DFT results

r²SCAN+rVV10 gives C20H11Br2NO2 [P-1, triclinic] a mean atomic volume of 11 Å³/atom.
r²SCAN gives Mg2CdZnO4 [I-42m, tetragonal] a mean atomic volume of 13 Å³/atom.
r²SCAN predicts that monoclinic Ga2S3 (+2.4% biaxial strain in the (001) plane) has a mean atomic volume of 23 Å³/atom. As measured, unstrained Ga2S3 (Cc) has a volume of 21.34 Å³/atom (294 K, diffraction).
HSE06+D3 predicts that Y2Se3 [Fddd, orthorhombic] has a mean atomic volume of 27 Å³/atom.
r²SCAN predicts that K3PdF6 [P2_1/c, monoclinic] has a mean atomic volume of 17 Å³/atom.
r²SCAN predicts that KEuVO4 [Cmcm, orthorhombic] has a mean atomic volume of 16 Å³/atom.
PBEsol gives wurtzite AlP a mean atomic volume of 20 Å³/atom.
r²SCAN gives vacancy-ordered double perovskite Cs2SnBr6 a mean atomic volume of 37 Å³/atom.
r²SCAN+rVV10 predicts that Rb2LiFeAs2 [Ibam, orthorhombic] has a mean atomic volume of 25 Å³/atom.
r²SCAN gives Rh4Zn5Ge [C2/m, monoclinic] a mean atomic volume of 14 Å³/atom.
r²SCAN gives BaCaMgIn [F-43m, cubic] a mean atomic volume of 34 Å³/atom.
r²SCAN predicts that Sr5(BO3)3Cl [C222_1, orthorhombic] has a mean atomic volume of 15 Å³/atom. Experimentally, it has a volume of 14.64 Å³/atom (diffraction).
r²SCAN predicts that Hf2Po [C2/m] has a mean atomic volume of 28 Å³/atom.
r²SCAN predicts that K2ThTeO6 [Fm-3m, cubic] has a mean atomic volume of 15 Å³/atom.
r²SCAN predicts that Ca2YMgS4 [P2/m, monoclinic] has a mean atomic volume of 21 Å³/atom.
PBEsol gives Fe7InCN [P4/nmm, tetragonal] a mean atomic volume of 11 Å³/atom.